Q: What does r2SCAN+rVV10 give for CsLiNbCl6 (P-31c, No. 163)?
A: The other spins edge below the valence band top is 2.58 eV and the other spins edge above the conduction band bottom is 0.44 eV.

Task: estimate the DFT (r2SCAN) result for Ba2SrZnS4 (Cmmm, No. 65).
Answer: lowest optical phonon at the zone centre (negative if imaginary) -128.8 cm⁻¹, mean electronic relative permittivity 5.090 and long-wavelength refractive index (mean over directions) 2.256

Q: What does hybrid DFT (HSE06) give for lithium tetrabromozincate (P-42m, No. 111)?
A: The calculated band gap is 4.98 eV.

Q: What does MACE-MPA-0+D3(BJ) (machine-learned potential) give for CaHfN2 (I-42d, No. 122) (remark: doubtful: it relaxed to a cell whose proportions differ from the given one's by over 8%)?
A: The elastic constant C44 is 62.63 GPa, the Poisson's ratio (Hill average) is 0.342, the longitudinal speed of sound in a polycrystal is 5.294 km/s, the transverse speed of sound in a polycrystal is 2.592 km/s and the elastic Debye temperature is 341.1 K.

In experiments on Sr2AlNbO6 (Fm-3m), a = 7.786 Å (experimental cell edge).
Q: What does DFT (r2SCAN) give for cubic double perovskite strontium aluminum niobate?
A: The lattice constant a is 7.788 Å.

Task: estimate the r2SCAN+U linear response result for V4O9(OH) (Aem2, No. 39) (transition: Néel).
Answer: mean-field Néel temperature by linear response 65 K, Curie-Weiss temperature by linear response -60 K, magnon bandwidth by linear response 36 meV and magnon speed by linear response 19.5 km/s

Task: estimate the hybrid DFT (HSE06) result for NaTiO2 (C2/m, No. 12).
Answer: calculated least direct gap 2.38 eV

Q: What does r2SCAN+rVV10 give for lithium propanoate (P21/c, No. 14)?
A: The elastic constant (C11) is 20.9 GPa, the elastic constant (C12) is 9.5 GPa, the elastic constant (C13) is 9.8 GPa, the elastic constant (C22) is 34.3 GPa, the elastic constant (C23) is 10.1 GPa and the elastic constant (C33) is 17.2 GPa.

Q: What does PET-OMat-S (machine-learned potential) give for AlGaS2Te (Pmm2) (2 + 2 superlattice)?
A: The bulk modulus is 25 GPa.

Q: What does DFT (r2SCAN) give for CeCu5Au (Pnma, No. 62)?
A: The states at Fermi level with spin-orbit coupling is 0.63 per eV per atom.

Task: estimate the r2SCAN+U result for Bi2NiMnO6 (P21/c).
Answer: shear modulus 68 GPa and Young's modulus 177 GPa

Q: What does r2SCAN+rVV10 give for Te2O3F3 (R-3, No. 148)?
A: The mean Bader basin volume (Te) is 15.0 Å³, the mean Bader basin volume (O) is 15.1 Å³ and the mean Bader basin volume (F) is 14.4 Å³.

Q: What does r2SCAN with HSE06 band edges give for Mn on Be's site in Be2Si2As3P (C2) (in the growth that favours it most) (remark: further charges may be stable)?
A: The formation energy with Fermi level at valence band top (charge -1) is 2.54 eV.

Task: estimate the DFT (r2SCAN) result for Yb4As2O (I4/mmm, No. 139).
Answer: states at the Fermi level per eV per atom of its element (Yb 5d) 0.025, states at the Fermi level per eV per atom of its element (Yb 4f) 0.20, states at the Fermi level per eV per atom of its element (As 4s) 0.002, states at the Fermi level per eV per atom of its element (As 4p) 0.024 and states at the Fermi level per eV per atom of its element (O 2p) 0.019

Task: estimate the HSE06+SOC result for holes in the valence band of MgHgTe2 (R3m, No. 160).
Answer: highest power factor over relaxation time (300 K) 5.3 ×10¹⁰ W/(m K² s), highest power factor over relaxation time (600 K) 15 ×10¹⁰ W/(m K² s) and highest power factor over relaxation time (900 K) 26 ×10¹⁰ W/(m K² s)

Task: estimate the rVV10 result for β-gallium monoselenide ((10-10) biaxial strain, ε = +1%).
Answer: energy relative to the unstrained cell 1.036 meV/atom and mean in-plane stress, positive in tension 0.624 GPa

Task: estimate the HSE06+SOC result for holes in the valence band of calcium indium oxide (Pnma, No. 62).
Answer: Seebeck coefficient at 300 K (doping 1e+18 per cm³) 770 μV/K, Seebeck coefficient at 300 K (doping 1e+19 per cm³) 572 μV/K, Seebeck coefficient at 300 K (doping 1e+20 per cm³) 374 μV/K and Seebeck coefficient at 300 K (doping 1e+21 per cm³) 179 μV/K

Task: estimate the DFT (r2SCAN) result for X1-neodymium oxyorthosilicate.
Answer: shear modulus 53.2 GPa, Young's modulus 138 GPa, Poisson ratio 0.30, density 5.95 g/cm³, hydrostatic bulk modulus 97.7 GPa and universal anisotropy index 2.7

Q: What does r2SCAN+rVV10 give for V2Te3 (C2/m, No. 12)?
A: The mean Bader basin volume (V) is 12.1 Å³ and the mean Bader basin volume (Te) is 35.0 Å³.

Task: estimate the r2SCAN+rVV10 result for Ta2Co2GaSb (I-42d, No. 122).
Answer: net moment 0.00 μB/atom

Task: estimate the DFT (PBEsol) result for TiSiC2 (P63mc, No. 186).
Answer: lowest optical phonon at the zone centre (negative if imaginary) 102.8 cm⁻¹

Q: What does r2SCAN with HSE06 band edges give for Mg on Al's site in TlAlGeS3 (P21/m)?
A: The transition level above valence band (0/-1) is 0.01 eV and the transition level below conduction band (0/-1) is 1.10 eV.

Task: estimate the DFT (r2SCAN) result for RaPbSi2O6 (Cmcm, No. 63).
Answer: volume 16.2 Å³/atom

Q: What does r2SCAN+rVV10 give for C24H16F4I2N2 (P-1, No. 2)?
A: The elastic constant (C44) is 8.6 GPa, the elastic constant (C55) is 15.1 GPa, the elastic constant (C66) is 25.2 GPa, the elastic constant (C14) is -14.6 GPa, the elastic constant (C15) is -18.4 GPa and the elastic constant (C16) is 27.9 GPa.

Task: estimate the DFT (PBEsol) result for CdGePBi (I212121, No. 24).
Answer: lowest optical phonon at the zone centre (negative if imaginary) 29.01 cm⁻¹

Task: estimate the DFT (r2SCAN) result for Ta4Ti3W (P4/mmm).
Answer: volume 17.4 Å³/atom

Q: What does DFT (r2SCAN) give for CuMg(SO4)2 (P21/c)?
A: The rms displacement at 298 K (S, a) is 0.074 Å, the rms displacement at 298 K (S, b) is 0.069 Å, the rms displacement at 298 K (S, c) is 0.071 Å, the rms displacement at 298 K (O, a) is 0.101 Å, the rms displacement at 298 K (O, b) is 0.098 Å and the rms displacement at 298 K (O, c) is 0.093 Å.

Q: What does hybrid DFT (HSE06) give for the Al_Ge–Hf_Ge pair in alpha-quartz germanium(IV) oxide (P3121, No. 152)?
A: The binding energy (positive if they attract) (Fermi level at mid-gap) is -0.12 eV, the binding energy (positive if they attract) (Fermi level at the conduction band's bottom) is -0.12 eV and the binding energy (positive if they attract) (between neutral defects) is 0.13 eV.

In experiments on PdF2 (phase not stated), the density is 5.8 g/cm³ (293 K).
Q: What does r2SCAN+U give for palladium difluoride (P21/c, No. 14) (nonmagnetic calculation)?
A: The density is 5.50 g/cm³.

Task: estimate the DFT (r2SCAN) result for MnFe2Pt9 (P4/mmm, No. 123).
Answer: calculated band gap with spin-orbit coupling 0.00 eV

Task: estimate the r2SCAN+rVV10 result for Tl2ThAs2O6 (C2/m, No. 12).
Answer: energy of formation -1.94 eV/atom

Task: estimate the r2SCAN+rVV10 result for Li2BaTe2 (P-3m1, No. 164).
Answer: volume 31.0 Å³/atom